triclinic Mg7Ir2Au2 [P-1] was studied in r2SCAN meta-GGA, where its number of electrons in occupied 5d states per Ir atom equals 8.6, its EF-referenced center of mass of the occupied Ir 5d partial DOS equals -2.58 eV, its number of electrons in occupied 5d states per Au atom equals 9.8 and its EF-referenced center of mass of the occupied Au 5d partial DOS equals -5.12 eV.

PbFCl-type CaHCl [P4/nmm] was studied in r2SCAN meta-GGA, where its stiffness matrix element C11 equals 99.1 GPa, its stiffness matrix element C12 equals 24.8 GPa, its stiffness matrix element C13 equals 35.1 GPa, its stiffness matrix element C33 equals 42.8 GPa, its stiffness matrix element C44 equals 36.0 GPa and its stiffness matrix element C66 equals 36.1 GPa.

Within SevenNet-l3i5 (machine-learned potential), monoclinic TaNb2Si3Ge3 [C2] is found to have an E_form of -0.4 eV/atom.

Within r²SCAN+U, rhombohedral CoSiF6 [R-3] is found to have an average on-site force constant of Co of 198 N/m, an average on-site force constant of Si of 616 N/m and an average on-site force constant of F of 192 N/m.

Within HSE06 hybrid DFT, KLiCuPO4 [C2] is found to have a net magnetic moment μ of 0.0 μB/atom.

Within PBEsol+DMFT, tetragonal ZrFe2Si2 [I4/mmm] is found to have a long-time d-shell moment in the paramagnet (maximum over sites) of 0.284 μB, a maximum instantaneous local moment of a d shell of 1.669 μB and a quasiparticle mass enhancement of 1.359.

The Vac_Dy defect in rhombohedral RbDyO2 [R-3m] was studied in r²SCAN with HSE06 band edges, where its unpaired electron count excluding 4f shells at charge 0 equals 1, its unpaired electron count excluding 4f shells at charge -1 equals 0.00, its unpaired electron count excluding 4f shells at charge -2 equals 1 and its unpaired electron count excluding 4f shells at charge -3 equals 0.00.

cubic La2O3 [Ia-3] was studied in r2SCAN meta-GGA, where its energy above the convex hull equals 0.0 meV atom⁻¹, its cohesive energy of the solid equals 6.96 eV/atom and its ρ equals 5.87 g/cm³. Experimentally, it has a density of 5.898 g/cm³ (cubic). Experimentally, La2O3 (P-3m1) has a cohesive energy of 7.03 eV per atom (with the zero-point motion left in, extrapolated to 0 K, from enthalpies of formation and atomisation).